crystal, symmetry, case, experiment, method, remark, result
SbTe4SI3, P21/m, -, -, HSE, -, computed smallest direct gap 1.37 eV
lithium tin selenide LiSn2Se3, C2/c, -, -, r2SCAN+rVV10, -, atomic volume 23.8 Å3/atom
gallium aluminum nitride Ga2AlN3, P3m1, -, "Ga2AlN3 (alloy, P63mc): band gap 4.09 eV (film, photoluminescence peak)", LDA, -, computed direct band gap 2.349 eV
tantalum aluminum nitride TaAlN2, P-3m1, -, -, LDA, doubtful: it includes the strain energy of another functional's geometry, formation energy -1.32 eV per atom
cerium nickel phosphide CeNiP, P63/mmc, -, -, r²SCAN, -, theoretical density 7.08 g/cc; cohesive energy 5.28 eV per atom; N(E_F) 0.80 per eV per atom
scandium indium nitride ScInN2, R3m, -0.8% (0001) biaxial strain, -, GGA-PBEsol, -, length of lattice vector a 3.459 Å; cell length c 16.98 Å; theoretical density 5.316 g/cc; average nearest-neighbour interatomic distance 2.098 Å; d_min(N–first shell) 2.075 Å; distance from N to its farthest first-shell neighbor 2.167 Å
Na5LiO2Se, P4/mmm, -, -, r²SCAN, -, high-frequency dielectric constant 3.14; lowest zone-centre optical mode frequency 103 cm-1; frequency of the highest optical mode at the Γ point (LO–TO splitting included) 828 cm-1; frequency of the softest polar mode 117 cm-1; static birefringence Δn(0) 0.25
tantalum niobium phosphide TaNb2P3, Cm, -, -, PET-OMat-S+D3(BJ) (machine-learned potential), -, atomic volume 15.6 Å3/atom